First-principles data

Task: estimate the PET-OMAD-S (machine-learned potential) result for half-Heusler MgPtSb (F-43m).
Answer: longitudinal speed of sound in a polycrystal 3.928 km/s, transverse speed of sound in a polycrystal 1.945 km/s and elastic Debye temperature 237.2 K

Q: What does r²SCAN give for SrGeOS2 (P2_12_12_1, #19)?
A: The calculated band gap is 3.74 eV.
When SrGeOS2 (P212121) is measured, the band gap is 3.9 eV (298 K, UV-vis diffuse reflectance).

Q: What does r²SCAN give for ScBaTlBr6 (P2_1, #4)?
A: The change of the mean refractive index with pressure is 62.19 10⁻³ per GPa, the largest stress-optic coefficient is 24.27 per TPa, the largest acousto-optic figure of merit for longitudinal sound is 123.51 10⁻¹⁵ s³/kg and the largest Brillouin figure n⁷p²/ρv is 816.5 10⁻⁹ m² s/kg.

Task: estimate the VASP (PBEsol with hybrid band edges) result for silver-doped SnS with a dopant concentration of 10^20.3 cm⁻³, grown at 700 °C and anion share 1 (remark: in holes, at the solubility limit).
Answer: log10 of the doping limit per cm³ 20.00

Q: What does r²SCAN+rVV10 give for Na3AsS3 (P213)?
A: The static permittivity is 9.4.

Q: What does PBEsol give for TiSi2C3 (I-4m2) (+0.5% biaxial strain in the (001) plane)?
A: The strain normal to the (001) plane is -0.430 %.

Q: What does r²SCAN+rVV10 give for AlNiNb (Cmcm, #63) (remark: the magnetic order is undecided)?
A: The largest atomic moment is 0.37 μB, the magnetisation is 0.23 T, the size of the spin polarisation at Fermi level is 14 % and the lead of parallel spins over the best other order is 0.0 meV per magnetic atom.

Q: What does HSE06 give for Hf3GeO8 (I-42m, #121)?
A: The calculated least direct gap is 6.57 eV, the calculated band gap with spin-orbit coupling is 6.37 eV, the density is 9.44 g/cm³ and the energy above competing phases is 16 meV/atom.

Q: What does LDA give for Cd2SSe (Cm)?
A: The mean electron mass is 0.08 electron masses.

Q: What does r²SCAN+D3 give for Be6CH4Cl12 (I-43m, #217)?
A: The density is 1.81 g/cm³ and the energy above competing phases is 19 meV/atom.

Task: estimate the r²SCAN+rVV10 result for chalcopyrite AgGaSe2 (I-42d).
Answer: calculated Kane energy of the transition across the least direct gap 2.75 eV

Q: What does r²SCAN+U give for Ni4Zn3O8 (R-3m, #166)?
A: The density is 6.31 g/cm³ and the energy above competing phases is 51 meV/atom.

Q: What does HSE06@PBE give for ordered LiTa0.5Nb0.5O3 (R-3, #148) (at 7.5 GPa)?
A: The calculated smallest direct gap is 4.955 eV.

Task: estimate the r²SCAN result for Zr2ScSe4 (Cmmm, #65).
Answer: share of sunlight that a flat surface absorbs 49 %, plasmonic quality −ε1/ε2 at 633 nm 0.08, reflectance at 633 nm 27 % and share of daylight that a film 10 nm thick passes 71 %

Q: What does r²SCAN+U+rVV10 give for potassium tetrafluoromanganate(III) (KMnF4) (P-1, #2)?
A: The net moment is 0.00 μB per atom.

Task: estimate the r²SCAN result for hafnium oxide (HfO2) (C2/m, #12).
Answer: energy of formation -3.72 eV per atom
In experiments on HfO2 (hafnia), the formation enthalpy is -1113 kJ/mol (298.15 K).

Q: What does r²SCAN give for Ir2Zn3 (R-3m)?
A: The density is 13.83 g/cm³, the cohesive energy is 3.89 eV/atom and the states at Fermi level is 0.42 per eV per atom.

Q: What does PBE give for AlNiRuMo (P4mm, #99) (in the TaRuNiAl lattice)?
A: The density of states within about 0.2 eV of the Fermi level is 1.231 states/eV per atom and the mean Fermi velocity is 2.416 10⁵ m/s.

Q: What does HSE06 give for NaLiBa2F6 (P21/c)?
A: The calculated least direct gap is 9.02 eV.

Q: What does PET-MAD-S 1.6 (machine-learned potential) give for 2H-NbLiS2 (uniaxial [0001] strain of -0.5%)?
A: The energy relative to the unstrained cell is 0.150 meV/atom and the uniaxial stress, positive in tension is -0.631 GPa.

Task: estimate the G0W0 from r²SCAN, before the exciton result for BeSiO3 (Pbcm, #57).
Answer: calculated band gap by G0W0, before the exciton 9.33 eV

Q: What does r²SCAN+rVV10 give for silver antimony telluride (AgSbTe2) (Fd-3m, #227)?
A: The bulk modulus is 58 GPa.
As measured, AgSbTe2 (rocksalt (B1), disordered Ag/Sb, Fm-3m) has a bulk modulus of 45 GPa (powder, 300 K, high-pressure X-ray diffraction).

Q: What does DD-r²SCANH with spin-orbit coupling give for MoSeS (P-6m2)?
A: The excess of the least direct gap over the band gap by DD-r2SCANH is 0.24 eV.

Q: What does WC give for CsCl-type ZnY?
A: The density of states within about 0.2 eV of the Fermi level is 1.158 states/eV per atom and the mean Fermi velocity is 2.869 10⁵ m/s.